DFT results

Task: estimate the r2SCAN result for BaCaPBr in R-3m.
Answer: elastic constant C33 18.27 GPa, elastic constant C44 20.58 GPa, Poisson's ratio (Hill average) 0.284, longitudinal speed of sound in a polycrystal 3.351 km/s, transverse speed of sound in a polycrystal 1.841 km/s and elastic Debye temperature 188.4 K

Q: What does HSE06 give for CaYTiPt2 in I-4m2?
A: The elastic constant C33 is 129.0 GPa, the elastic constant C44 is 21.10 GPa, the Poisson's ratio (Hill average) is 0.388, the longitudinal speed of sound in a polycrystal is 3.943 km/s, the transverse speed of sound in a polycrystal is 1.688 km/s and the elastic Debye temperature is 199.9 K.

Q: What does PBEsol give for Ir4NiAu in P4/mmm?
A: The elastic constant C33 is 366.6 GPa, the elastic constant C44 is 135.4 GPa, the Poisson's ratio (Hill average) is 0.307, the longitudinal speed of sound in a polycrystal is 4.823 km/s, the transverse speed of sound in a polycrystal is 2.544 km/s and the elastic Debye temperature is 351.3 K.

Task: estimate the BEEF-vdW result for TmZn in Pm-3m.
Answer: elastic constant C33 93.2 GPa, elastic constant C44 48.1 GPa and elastic constant C66 48.1 GPa
As measured, it has a C44 of 52.2 GPa (300 K).

Task: estimate the rVV10 result for Ti2SnSSe5 in P3m1.
Answer: elastic constant C33 38.69 GPa, elastic constant C44 8.43 GPa and Poisson's ratio (Hill average) 0.277

Q: What does BLYP give for europium iron garnet (Eu3Fe5O12)?
A: The elastic constant C33 is 198 GPa, the elastic constant C44 is 56.8 GPa and the elastic constant C66 is 56.8 GPa.
Measurements on Eu3Fe5O12 (Ia-3d) find a C44 of 76.2 GPa (garnet, single crystal, 300 K).

Q: What does revPBE+D3 give for rock-salt PbTe in Fm-3m?
A: The elastic constant C33 is 132 GPa, the elastic constant C44 is 13.7 GPa and the elastic constant C66 is 13.7 GPa.
In experiments on it, the C44 is 13.1 GPa (single crystal).

Task: estimate the PBEsol result for FeAu2Sb in I4/mmm (remark: not the ground state).
Answer: elastic constant C33 153.9 GPa, elastic constant C44 7.87 GPa and largest spin moment on one atom 2.797 μB

Q: What does HSEsol give for ReB4 in P6_3/mmc?
A: The elastic constant C33 is 1118 GPa, the elastic constant C44 is 216 GPa and the elastic constant C66 is 250 GPa.

Task: estimate the r2SCAN result for YGeTaO6 in P-31c.
Answer: elastic constant C33 205.0 GPa, elastic constant C44 82.28 GPa, Poisson's ratio (Hill average) 0.300, longitudinal speed of sound in a polycrystal 6.482 km/s, transverse speed of sound in a polycrystal 3.466 km/s and elastic Debye temperature 500.9 K

Task: estimate the AM05 result for rock-salt AgBr in Fm-3m.
Answer: elastic constant C33 66.0 GPa, elastic constant C44 7.3 GPa and elastic constant C66 7.3 GPa
Experimentally, it has a C44 of 7.2 GPa (single crystal, 293 K, ultrasonic).

Task: estimate the PBEsol result for Ti2NiB2 in P4/mbm.
Answer: elastic constant C33 352.1 GPa, elastic constant C44 216.4 GPa, Poisson's ratio (Hill average) 0.218, longitudinal speed of sound in a polycrystal 8.790 km/s, transverse speed of sound in a polycrystal 5.277 km/s and elastic Debye temperature 802.1 K

Q: What does r2SCAN+U give for cubic perovskite KMnF3 in Pm-3m?
A: The elastic constant C33 is 128 GPa, the elastic constant C44 is 25.0 GPa and the elastic constant C66 is 25.0 GPa.
Measurements on it find a C44 of 27.27 GPa (perovskite, 293 K, sound velocity).

Task: estimate the vdW-DF-cx result for normal spinel MgAl2O4.
Answer: elastic constant C33 262 GPa, elastic constant C44 142 GPa and elastic constant C66 142 GPa
Experimentally, MgAl2O4 (Fd-3m) has a C44 of 154 GPa (spinel, single crystal, 298 K, adiabatic).

Q: What does r2SCAN give for Ca2Ni3Ga in R-3m?
A: The elastic constant C33 is 159.7 GPa, the elastic constant C44 is 23.82 GPa, the Poisson's ratio (Hill average) is 0.318, the longitudinal speed of sound in a polycrystal is 5.034 km/s, the transverse speed of sound in a polycrystal is 2.599 km/s and the elastic Debye temperature is 343.3 K.

Q: What does PBEsol give for Sr2Au2Sb in P4/mbm?
A: The elastic constant C33 is 83.21 GPa, the elastic constant C44 is 23.99 GPa, the highest zone-centre vibration of the computed cell is 155.0 cm⁻¹, the Poisson's ratio (Hill average) is 0.321, the longitudinal speed of sound in a polycrystal is 3.085 km/s and the transverse speed of sound in a polycrystal is 1.583 km/s.

Task: estimate the r2SCAN result for MgTaPd6 in P4/mmm.
Answer: elastic constant C33 224.7 GPa, elastic constant C44 102.5 GPa, Poisson's ratio (Hill average) 0.310, longitudinal speed of sound in a polycrystal 4.874 km/s, transverse speed of sound in a polycrystal 2.557 km/s and elastic Debye temperature 343.8 K

Task: estimate the PBE result for chalcopyrite CuGaS2 in I-42d.
Answer: elastic constant C33 106 GPa, elastic constant C44 49.6 GPa and elastic constant C66 50.1 GPa

Task: estimate the LDA result for Cs3Cl2Br in P-6m2.
Answer: elastic constant C33 35.83 GPa, elastic constant C44 12.10 GPa, Poisson's ratio (Hill average) 0.332, longitudinal speed of sound in a polycrystal 2.707 km/s, transverse speed of sound in a polycrystal 1.358 km/s and elastic Debye temperature 132.6 K

Task: estimate the PBEsol result for Mg2NbPd3 in P4/mmm.
Answer: elastic constant C33 159.4 GPa, elastic constant C44 85.87 GPa, Poisson's ratio (Hill average) 0.304, longitudinal speed of sound in a polycrystal 5.068 km/s, transverse speed of sound in a polycrystal 2.691 km/s and elastic Debye temperature 358.9 K